Zr2SnPtSe8 [P3m1], (0001) in-plane biaxial strain of +2% | r²SCAN+D3(BJ) (remark: without LO-TO splitting) | highest Γ-point phonon frequency 255 1/cm
ZrMo2O8 [Pmn21], +1.6% biaxial strain in the (001) plane, other dimensions held | PBEsol (remark: without LO-TO splitting) | highest Γ-point phonon frequency 997 1/cm
CaCu4P2 [R-3m], +1% biaxial strain in the (0001) plane | PET-OMAD-S (machine-learned potential) (remark: without LO-TO splitting) | highest Γ-point phonon frequency 297 1/cm
Gd7CoI12 [P1] | r²SCAN+rVV10 (remark: without LO-TO splitting) | highest Γ-point phonon frequency 225 1/cm
Na2Ga2GeS6 [Fdd2] | r²SCAN (remark: without LO-TO splitting) | highest Γ-point phonon frequency 414 1/cm
Cd2PbS2Te [P3m1] | PBEsol (remark: without LO-TO splitting) | highest Γ-point phonon frequency 277 1/cm
MoPt2 [Immm], -2% uniaxial strain along [010] | PBEsol (remark: without LO-TO splitting) | highest Γ-point phonon frequency 192 1/cm
Cs2Mn3S4 [Ibam] | r²SCAN+rVV10 (remark: without LO-TO splitting) | highest Γ-point phonon frequency 324 1/cm
Rh4AgLi [Pmmm], +3.6% [010]/[001] shear strain | r²SCAN (remark: without LO-TO splitting) | highest Γ-point phonon frequency 529 1/cm
Ca2InSn [P4/mmm] | PBEsol (remark: without LO-TO splitting) | highest Γ-point phonon frequency 208 1/cm
Hf6O [P-31m] | PBEsol (remark: without LO-TO splitting) | highest Γ-point phonon frequency 425 1/cm
NiPdGaF6 [C2/c] | r²SCAN+U (remark: without LO-TO splitting) | highest Γ-point phonon frequency 538 1/cm
Si5CGe4 [R3m], -2% uniaxial strain along [0001] | r²SCAN (remark: without LO-TO splitting) | highest Γ-point phonon frequency 765 1/cm
In5Ga2BN8 [P3m1] | MACE-MPA-0 (machine-learned potential) (remark: without LO-TO splitting) | highest Γ-point phonon frequency 1064 1/cm
Cu2ZrIn [Fm-3m] | r²SCAN (remark: without LO-TO splitting) | highest Γ-point phonon frequency 192 1/cm
CrNi4 [I4/m], same cell size and shape as WNi4 | r²SCAN (remark: without LO-TO splitting) | highest Γ-point phonon frequency 244 1/cm
NiAuCu2Sn8 [I4/mmm] | r²SCAN (remark: without LO-TO splitting) | highest Γ-point phonon frequency 156 1/cm
CsBeCrSe3 [Cmcm] | r²SCAN+rVV10 (remark: without LO-TO splitting) | highest Γ-point phonon frequency 526 1/cm
Sr2SnO3Se [Ama2] | HSE06 (remark: without LO-TO splitting) | highest Γ-point phonon frequency 669 1/cm
tetragonal barium molybdate | optB88-vdW (remark: without LO-TO splitting) | highest Γ-point phonon frequency 875 1/cm; vs experiment: highest zone-centre phonon 892 cm⁻¹ (spontaneous Raman)
AsInO3 [Pna2_1] | PBEsol (remark: without LO-TO splitting) | highest Γ-point phonon frequency 647 1/cm
Rh5Au [P4/mmm] | r²SCAN (remark: without LO-TO splitting) | highest Γ-point phonon frequency 234 1/cm
InGaO3 II, at a pressure of 3 GPa | HSE06 (remark: without LO-TO splitting) | highest Γ-point phonon frequency 696 1/cm
WMoO6 [P-1] | r²SCAN (remark: without LO-TO splitting) | highest Γ-point phonon frequency 1050 1/cm
CaMgYZn [P4mm] | PBEsol (remark: without LO-TO splitting) | highest Γ-point phonon frequency 206 1/cm
C5H3ClN2O2 [P1], at a pressure of 4 GPa | r²SCAN+D3(BJ) (remark: without LO-TO splitting) | highest Γ-point phonon frequency 3256 1/cm
Hf3V2C3N2 [I4/mmm] | PBEsol (remark: without LO-TO splitting) | highest Γ-point phonon frequency 725 1/cm
Ba2AlSbO6 [Fm-3m] | PBEsol (remark: without LO-TO splitting) | highest Γ-point phonon frequency 714 1/cm
wolframite-type nickel tungstate | r²SCAN (remark: not the ground state; without LO-TO splitting) | highest Γ-point phonon frequency 876 1/cm; vs experiment: highest zone-centre phonon 887 cm⁻¹ (powder, Raman scattering)
ZnGdPtGe2 [I-4m2] | SevenNet-l3i5 (machine-learned potential) (remark: without LO-TO splitting) | highest Γ-point phonon frequency 253 1/cm
Mg3Zn3Se5Te [P3m1] | r²SCAN (remark: without LO-TO splitting) | highest Γ-point phonon frequency 328 1/cm
Ba2Si3O8 [P21/c] | r²SCAN (remark: without LO-TO splitting) | highest Γ-point phonon frequency 1163 1/cm